At the PBEsol level, cesium lead iodide (space group I4/mcm) shows a volume of 47.1 Å^3/atom. In experiments on CsPbI3 (Pnma), the volume is 44.39 Å³/atom (293 K, diffraction).
At the r²SCAN level, a random solid solution of Ta2.5Nb2.5Si3 (space group I4/mcm) shows a volume of 15.9 Å^3/atom.
At the r2SCAN+rVV10 level, Bi2Se2ICl (space group P3m1) shows a volume of 32.1 Å^3/atom.
According to HISS, SrMgZnGa2 (space group I-4m2) (-0.75% biaxial strain in the (110) plane) has a volume of 22.1 Å^3/atom.
At the PBE0 level, CaLuScO4 (space group Pnma) shows a volume of 12.4 Å^3/atom.
According to r2SCAN+U, CoAl2O4 (space group Fd-3m) has a volume of 9.5 Å^3/atom.
At the HISS+SOC level, LuSc3S4F4 (space group I4mm) (+0.75% biaxial strain in the (110) plane) shows a volume of 14.2 Å^3/atom.
At the BLYP level, VRh (space group Pm-3m) shows a volume of 14.8 Å^3/atom. In the lab, VRh (P4/mmm) shows a volume of 13.58 Å³/atom (diffraction).
At the r²SCAN level, YWMnSi2 (space group I-4m2) shows a volume of 17.0 Å^3/atom.
According to r²SCAN, Y4ZnPSe2 (space group P2/m) has a volume of 24.0 Å^3/atom.
At the r²SCAN level, Ba8Zr3Sb4O24 (space group Pm-3m) shows a volume of 14.6 Å^3/atom.
According to PBEsol, YCu2Ga3 (space group P6/mmm) has a volume of 15.9 Å^3/atom.
At the r2SCANh level, Cr11Si24Te (space group F222) shows a volume of 12.0 Å^3/atom.
According to r²SCAN, NbV4Ga3 (space group Im-3m) has a volume of 14.9 Å^3/atom.
According to r2SCAN+SOC, YZrGe (space group P4/nmm) has a volume of 23.2 Å^3/atom.
According to r²SCAN, LiB2C2 (space group P-3m1) has a volume of 8.5 Å^3/atom.